YPd<sub>2</sub>Sn<sub>2</sub> (space group No. 129) was studied in r²SCAN, where its volume equals 21.6 A^3/atom.
Mg<sub>2</sub>Au<sub>4</sub>Zn<sub>3</sub> (space group No. 12) was studied in r²SCAN, where its mean Mg Bader volume equals 5.5 Å^3, its mean Au Bader volume equals 23.6 Å^3 and its mean Zn Bader volume equals 13.8 Å^3.
Within HSEsol, AgAl (space group No. 11) is found to have an average DOS within approximately ±0.2 eV of the Fermi level of 0.216 states/eV per atom.
Ti<sub>2</sub>IrIn (space group No. 123) was studied in r²SCAN, where its calculated VBM–CBM gap equals 0.00 eV.
Within r²SCAN, CaLa<sub>2</sub>RhO<sub>6</sub> (space group No. 14) is found to have a number of electrons in occupied 5d states per La atom of 1.2, a lanthanum 5d band centre (filled states only, valence band top at zero) of -3.47 eV, a number of electrons in occupied 4f states per La atom of 0.2, a lanthanum 4f band centre (filled states only, valence band top at zero) of -2.55 eV, a number of electrons in occupied 4d states per Rh atom of 6.9 and a rhodium 4d band centre (filled states only, valence band top at zero) of -3.37 eV.
Sr<sub>3</sub>Rh<sub>4</sub>Zn<sub>4</sub> (space group No. 217) was studied in r²SCAN, where its LSPR quality factor −ε′/ε″ (λ = 633 nm) equals 0.51, its percentage of solar radiation absorbed by an opaque slab equals 38 %, its luminous transmittance of a 10 nm thick film equals 30 % and its mean interband ε″ (800–2500 nm) equals 44.
zinc-blende boron antimonide was studied in r2SCAN0, where its volume equals 17.7 A^3/atom.
Within GGA-PBEsol, Zn<sub>4</sub>S<sub>2</sub>SeTe (space group No. 160) is found to have a lowest zone-centre optic mode frequency (negative when imaginary) of 44.30 1/cm.
Cu2ZnTiTe4 (space group P-42m, No. 111) (temperature: 600, bands: hse06, carriers: holes, doping: 19) was studied in perturbation theory (r2SCAN), where its ion-clamped dielectric constant passed to AMSET equals 8.3.
Within r2SCAN+rVV10 with HSE06 band edges, cubic CdF<sub>2</sub>(111) with an orthorhombic Au<sub>2</sub>O<sub>3</sub>(100) overlayer is found to have a valence-band edge of Au<sub>2</sub>O<sub>3</sub> above that of CdF<sub>2</sub> of 2.12 eV and a conduction-band edge of Au<sub>2</sub>O<sub>3</sub> above that of CdF<sub>2</sub> of -0.60 eV.
GaAl<sub>3</sub>N<sub>3</sub>P (space group No. 156) was studied in HSE, where its calculated VBM–CBM gap equals 0.00 eV.
Ca3Al2O6 (space group I4/mmm) was studied in r²SCAN, where its electron Fröhlich parameter α<sub>e</sub> equals 2.66, its conduction-band polaron binding energy equals 189 meV, its electron polaron effective mass equals 1.1 mₑ, its hole Fröhlich coupling constant equals 3.95, its binding energy of the hole polaron equals 287 meV and its effective LO phonon energy ħω_LO equals 69 meV.
In<sub>3</sub>VF<sub>6</sub> (space group No. 58) was studied in r2SCAN+U, where its volume equals 18.3 A^3/atom.
SmRu<sub>4</sub>Sn<sub>6</sub> (space group No. 121) was studied in r²SCAN, where its density of states at the Fermi level equals 0.59 per eV per atom.
Silicon-site arsenic in naquite (iron monosilicide) (substituted fraction x = 1/16) was studied in r²SCAN (remark: doubtful: the moment doesn't fit the electron count, so bands are partly filled on this k-mesh), where its total spin moment per cell equals 15.96 μB and its maximum local spin moment equals 1.352 μB.
Th<sub>2</sub>CmO<sub>6</sub> (space group No. 164) was studied in r²SCAN, where its volume equals 14.2 A^3/atom.
In<sub>2</sub>GaAlSb<sub>4</sub> (space group No. 82) was studied in PET-MAD-S 1.6 (machine-learned potential), where its bulk modulus B<sub>0</sub> equals 45 GPa.
Within HSE, SrRhO<sub>2</sub> (space group No. 63) is found to have a largest magnitude of the magnetisation integrated over one Rh-centred atomic sphere of 0.29 μB.
Within DFT-LDA, rhodium-site iridium in TiRhAl<sub>5</sub> (space group No. 123) (substituted fraction x = 1/4) is found to have an average DOS within approximately ±0.4 eV of the Fermi level of 0.417 states/eV per atom.
Within HSE, NiPtCl6 (space group P-31c) is found to have a calculated smallest direct band-gap energy E<sub>g</sub>,dir of 3.30 eV and a calculated band gap with SOC of 3.28 eV.
Within a photovoltaic cell's simulation (drift-diffusion, with HSE06's gap and AMSET on r2SCAN's bands), Mg2HgCdTe4 (space group R3m) is found to have a PCE under the lamp of 6.3 %, a J–V curve fill factor under lamp irradiation of 56 %, a short-circuit current per unit incident power under lamp illumination of 434 mA/W and a V<sub>oc</sub> under lamp light of 0.26 V.
CaSeO3 (space group P21/c) was studied in r2SCAN shifted to the HSE06 gap, where its E<sub>onset</sub> (direct absorption, α = 1/μm) equals 6.08 eV, its calculated absorption onset energy minus bandgap equals 0.26 eV, its E<sub>onset</sub> (direct absorption, α = 10/μm) equals 6.14 eV, its α at 589 nm (direct transitions only) equals 0.00 per μm and its photovoltaic efficiency limit of a 0.5 μm film from direct optical transitions equals 0.0 %.
Within r2SCAN+rVV10, 2H-gadolinium diiodide is found to have a density-of-states mass of conduction electrons of 28 mₑ, an electron effective density of states (Nc) at room temperature of 3.6e+21 cm^-3, a spacing of the two lowest conduction bands in the spin channel of the CBM of 0.01 eV, a hole eff. mass of 1.1 mₑ, a m<sub>h</sub>* (DOS) of 1.1 mₑ and an effective density of states in the valence band at room temperature of 3e+19 cm^-3.
Li<sub>3</sub>Sr<sub>2</sub>C<sub>6</sub>O<sub>6</sub>N<sub>6</sub>F (space group No. 176) (absolute temperature 300 K) was studied in r²SCAN, where its median free path ℓ of the phonons that carry heat equals 14 nm, its median group velocity of heat-carrying phonons equals 2.6 km s⁻¹ and its τ<sub>median</sub> of heat-conducting phonons equals 4.0 ps.
Within r²SCAN, LaNiAuAl<sub>2</sub> (space group No. 129) is found to have an unscreened plasma energy of the conduction electrons of 4.20 eV, a lowest bare plasma energy over all polarisations of 3.14 eV, an energy of the lowest plasmon mode of 13.22 eV, a LSPR quality factor −ε′/ε″ (λ = 633 nm) of 0.29, a percentage of solar radiation absorbed by an opaque slab of 40 % and a luminous transmittance of a 10 nm thick film of 33 %.
VFeCoNi (space group Pmmm) was studied in r²SCAN, where its absorption cross section per particle volume (C<sub>abs</sub>/V) for a small sphere immersed in water, 400 to 700 nm equals 8.0 μm²/μm³ and its absorption cross section per particle volume (C<sub>abs</sub>/V) for a small sphere immersed in water, 700 to 1350 nm equals 2.5 μm²/μm³.
Within r2SCAN+rVV10, BiNi<sub>2</sub>Te<sub>3</sub> (space group No. 166) is found to have a V<sub>zz</sub>(Bi) of 5.13 ×10²¹ V/m², an asymmetry parameter of the electric field gradient at Bi of 0.00, a Bi quadrupolar coupling constant C<sub>Q</sub> (absolute value) of 52.3 MHz, a highest Bi NQR frequency of 8.72 MHz, a V<sub>zz</sub>(Te) of 5.99 ×10²¹ V/m² and an asymmetry parameter of the electric field gradient at Te of 0.15.
SrAg<sub>4</sub>Ga (space group No. 65) was studied in r²SCAN, where its ΔH<sub>f</sub> equals -0.22 eV atom⁻¹.
α-Mg3Bi2 (space group P-3m1) was studied in r2SCAN+rVV10 and r2SCAN, where its mean optical dielectric constant equals 14.89.
Mg<sub>2</sub>Pt (space group No. 140) was studied in r²SCAN, where its ΔH<sub>f</sub> equals -0.74 eV atom⁻¹. Measurements on Mg2Pt (I4/mcm) find a formation enthalpy of -195.6 kJ/mol (powder, 298 K, solution calorimetry in tin).
Within r²SCAN, the ScFeCo<sub>2</sub> (02-21) surface (space group No. 166) is found to have a γ<sub>surf</sub> of 2.23 J/m².
Within r²SCAN, La<sub>4</sub>Ni<sub>3</sub>Pt (space group No. 25) is found to have an absorption cross section per particle volume (C<sub>abs</sub>/V) for a small sphere immersed in water, 400 to 700 nm of 17 μm²/μm³ and an absorption cross section per particle volume (C<sub>abs</sub>/V) for a small sphere immersed in water, 700 to 1350 nm of 5.8 μm²/μm³.